DFT results

| Crystal | Symmetry | System | Method | Calculated minimum direct energy gap [eV] | measured |
|---|---|---|---|---|---|
| rock-salt ILi | - | - | HSE06@PBE | 5.460 | band gap 6.1 eV (NaCl structure) |
| zinc-blende InP | F-43m | +2% biaxial strain in the (110) plane | PBE0@PBE | 1.645 | unstrained InP (sphalerite, F-43m): band gap 1.35 eV (at Γ) |
| cubic Rb2GeF6 | Fm-3m | on the lattice of Rb2PdF6 | GW (G0W0@PBE) | 10.65 | - |
| tetragonal LaNbO8Si2 | I-4m2, No. 119 | +1.6% biaxial strain parallel to (100) | HSE06@PBE | 4.254 | - |
| Si5C4Ge | I-4 | +0.5% biaxial strain in the (001) plane | HSE06@PBE | 1.869 | - |
| cubic SZn | F-43m, No. 216 | lattice fixed to that of ZnSe | GLLB-SC | 2.882 | unstrained SZn (sphalerite, F-43m): band gap 3.6 eV |
| tetragonal Br6Cs2PbSn | P4/m, No. 83 | P = 4 GPa | DFT-LDA | 0.243 | - |
| cubic F6K2Si | Fm-3m, No. 225 | - | HSE06@PBE | 9.936 | optical gap 9.6 eV (powder, 7.3 K, exciton peak in synchrotron VUV luminescence excitation spectrum) |